Within r²SCAN, WMnN$_2$ in Pbcm, orthorhombic is found to have a theoretical least direct gap of 0.97 eV.

Within HSE, AuK$_2$Rb$_2$Sb in P$\bar{6}$m2, hexagonal is found to have a theoretical least direct gap of 1.33 eV.

Within r²SCAN, Y$_2$S$_3$ in Pnma, orthorhombic is found to have a theoretical least direct gap of 0.99 eV. Measurements on Y2S3 (monoclinic, P21/m) find a band gap of 2.58 eV.

Within r²SCAN, Fe$_2$La$_3$H$_{15}$ in R3m, rhombohedral is found to have a theoretical least direct gap of 1.69 eV.

Bi$_2$Ag$_3$NaO$_6$ in C2, monoclinic was studied in HSE, where its theoretical least direct gap equals 2.38 eV and its density equals 7.11 g/cm³.

Hg$_2$NaO$_2$I in P6$_2$22, hexagonal was studied in HSE, where its theoretical least direct gap equals 2.75 eV.

HfPbO$_3$ in Amm2, orthorhombic was studied in LDA, where its theoretical least direct gap equals 2.82 eV. In the lab, HfPbO3 (perovskite, Pbam) shows a band gap of 3.4 eV (optical measurement).

Fe$_2$Sr$_2$OS$_2$F$_2$ in I4/mmm, tetragonal was studied in HSE, where its theoretical least direct gap equals 3.04 eV.

Within HSE, α-AlLiO$_2$ in R$\bar{3}$m, rhombohedral is found to have a theoretical least direct gap of 8.57 eV, a density of 3.43 g/cm³ and an energy above competing phases of -82 meV/atom. When AlLiO2 (R-3m) is measured, the density is 3.4 g/cm³ (α, theoretical density).

K2Li2GeSe4 in C222 was studied in HSE, where its theoretical least direct gap equals 2.47 eV.

Within HSE, BaHgTe2 in I41/amd is found to have a theoretical least direct gap of 1.99 eV.

SrMg2P2 in P-3m1 was studied in r²SCAN, where its theoretical least direct gap equals 2.64 eV.